Calculated properties

ZrNi4Zn (F-43m), (100) surface, ending in half a plane of Zn over 2 Ni by r2SCAN → surface relaxation Δz of the outer Zn atoms (relative to the slab center, outward positive) -0.24 Å
Ag$_{2}$ZnF$_{4}$ (Pbam, no. 55) by r2SCAN → silver electric field gradient (V$_{zz}$) -5.74 ×10²¹ V/m², quadrupole asymmetry parameter for silver 0.01, zinc electric field gradient (V$_{zz}$) -3.20 ×10²¹ V/m², quadrupole asymmetry parameter for zinc 0.96, magnitude of e²qQ/h at the Zn site 9.43 MHz, highest Zn NQR frequency 2.51 MHz
W$_{2}$B (I4/mcm, no. 140) by r2SCAN → V/N 12.3 Å^3/atom [experimental value: volume = 12.26 Å³/atom (diffraction)]
Nb$_{2}$B$_{3}$(111) (Cmcm) deposited on TaN(100) (Fm$\bar{3}$m) by r2SCAN+rVV10 → work of interfacial separation 3.20 J/m^2, shortest nearest-neighbor distance across the interface 2.11 Å, work function of Nb$_{2}$B$_{3}$ minus that of TaN 1.27 eV
Ca$_{4}$SnSe$_{2}$S$_{3}$ (R$\bar{3}$m, no. 166), hydrogen at an interstitial site ($\mathrm{H_{i}}$) by the study of a defect in DD-RSH-CAM (with r2SCAN's lattice and size correction) → donor ionisation energy E$_{C}$ − E$_{D}$ calculated with DD-RSH-CAM 1.45 eV, E$_{A}$ − E$_{VBM}$ of the defect (DD-RSH-CAM) 1.09 eV, DD-RSH-CAM depth of the defect's deepest level from the nearer band edge 1.09 eV, DD-RSH-CAM defect formation energy of the +1 hydrogen interstitial at the valence band edge (relative to gaseous H$_{2}$) 0.92 eV
Mg$_{6}$SeS$_{5}$ (C2/m, no. 12), chlorine substituting for sulfur (ClS), site 4g at 0 0.33 0, in the growth that favours it most by r2SCAN with HSE06 band edges → E$_{f}$(q = +1, E$_{F}$ = E$_{VBM}$) -2.35 eV, E$_{f}$(q = 0, E$_{F}$ = E$_{VBM}$) 1.17 eV
CsAg$_{2}$Cl$_{3}$ (Immm, no. 71), on the lattice of RbAg2Cl3 by LDA → calculated E$_{gap}$ 1.31 eV
Mn$_{3}$Zn$_{7}$ (C2/m, no. 12) by r2SCAN → density of states at the Fermi energy 0.40 per eV per atom
CuInSnTe4 (I-4) by GW (G0W0@r2SCAN) → calculated E$_{gap}$ 1.05 eV
Sr$_{8}$Bi$_{4}$OF$_{2}$ (I4/mmm, no. 139) by r2SCAN+rVV10 → m$_{n}$* parallel to the (001) plane 0.38 m0, effective electron mass in the c direction 6.8 m0
In$_{12}$GaBi$_{3}$ (P4/mmm, no. 123) by r2SCAN → CIELAB lightness 92, CIELAB a* 0.00, CIELAB b* (+ yellow, − blue) -1, chroma (C*$_{ab}$) 1
Ga3As2Sb (Cmc21), (110) surface, 8.1 Å film by HISS+SOC → CBM depth below vacuum 3.60 eV
beta′-MoO$_{3}$, electron carriers by HSE06+SOC → largest ratio of power factor to scattering time at 300 K 14 ×10¹⁰ W/(m K² s), largest ratio of power factor to scattering time at 600 K 30 ×10¹⁰ W/(m K² s), largest ratio of power factor to scattering time at 900 K 48 ×10¹⁰ W/(m K² s)
TlCuRhCl$_{6}$ (C2, no. 5) by HSE06 → magnitude of the largest Cu magnetic moment within atomic spheres 0.69 Bohr magnetons
Ti$_{2}$Co$_{3}$CuIn$_{2}$ (Pn$\bar{3}$m, no. 224), double counting: fixed, bands: r2scan, kelvin: 600 by r2SCAN+DMFT at 600 K with a fixed double counting, paramagnetic → DMFT gap in the paramagnetic phase 0.0 eV, largest long-lived local moment along one axis in paramagnetic DMFT 0.43 Bohr magnetons, max. local √⟨m_z²⟩ (DMFT) 1.58 Bohr magnetons
AgSb$_{2}$F$_{12}$ (P$\bar{1}$, no. 2) by HSE06+D3(BJ) (remark: doubtful: the average over energy may be far from the value at the Fermi level itself, and can even change the other way) → near-Fermi-level density of states (DOS, window half-width ≈ 0.4 eV) 0.171 states/eV per atom